First-principles data

We ran GGA-PBEsol on SrCd₃S₄ (P4/mmm) and found that its GH is 33.54 GPa, its modulus of elasticity (Hill average) is 86.67 GPa, its C11 is 106.0 GPa, its C12 is 52.49 GPa, its C13 is 42.76 GPa and its C33 is 139.9 GPa.
When AlInW2O8 (P-3m1) is calculated with PET-OMat-S (machine-learned potential), the GH is 24.42 GPa, the modulus of elasticity (Hill average) is 60.10 GPa, the C11 is 120.5 GPa, the C12 is 53.84 GPa, the C13 is 14.84 GPa and the C33 is 27.93 GPa.
We ran PET-OMAD-S (machine-learned potential) on KSr₂NSe (P4/mmm) and found that its GH is 31.86 GPa, its modulus of elasticity (Hill average) is 74.59 GPa, its C11 is 109.5 GPa, its C12 is 15.34 GPa, its C13 is 2.80 GPa and its C33 is 83.90 GPa.
When GeSn3TeSe3 (Imma) (Imma order with 50% unlike pairs) is calculated with PET-OMAD-S (machine-learned potential), the GH is 24.51 GPa, the modulus of elasticity (Hill average) is 64.24 GPa, the frequency of the highest optical mode at Γ in the computed cell is 168.9 1/cm, the Poisson's ratio (Voigt–Reuss–Hill average) is 0.310, the vL (polycrystal) is 3.773 km s⁻¹ and the vt (polycrystal) is 1.978 km s⁻¹.
We ran PET-OMat-S (machine-learned potential) on Ti₆In₂N (P3̄m1) (remark: doubtful: the cell is unstable against strain in DFT) and found that its GH is 57.82 GPa, its modulus of elasticity (Hill average) is 148.6 GPa, its C11 is 188.4 GPa, its C12 is 75.85 GPa, its C13 is 71.11 GPa and its C33 is 228.1 GPa.
When BiTlSeTe (P6̄m2) is calculated with PET-OMat-S (machine-learned potential), the GH is 13.74 GPa, the modulus of elasticity (Hill average) is 35.99 GPa, the C11 is 49.58 GPa, the C12 is 22.08 GPa, the C13 is 22.99 GPa and the C33 is 47.61 GPa.
We ran SevenNet-0 (machine-learned potential) on MnFe₂Hf₃Sb₆ (P3̄1m) (remark: doubtful: it relaxed to a cell whose proportions differ from the given one's by over 8%) and found that its GH is 24.45 GPa, its modulus of elasticity (Hill average) is 60.88 GPa, its frequency of the highest optical mode at Γ in the computed cell is 197.1 1/cm, its energy of mixing ΔE_mix (reference states: MnHfSb₂ and FeHfSb₂, both in space group P3̄m1) is 27.33 meV/atom, its Poisson's ratio (Voigt–Reuss–Hill average) is 0.245 and its vL (polycrystal) is 2.790 km s⁻¹.
Measurements on ZnSe (F-43m) at ambient pressure find a shear modulus of 28.9 GPa (polycrystal, ultrasonic pulse-echo overlap). Measurements on ZnSe (zincblende, F-43m) at ambient pressure find a Young's modulus of 67 GPa. When wurtzite ZnSe (under an applied pressure of 3 GPa) is calculated with GGA-PBEsol, the GH is 27.41 GPa, the modulus of elasticity (Hill average) is 73.63 GPa, the C11 is 116.6 GPa, the C12 is 64.05 GPa and the C13 is 50.56 GPa.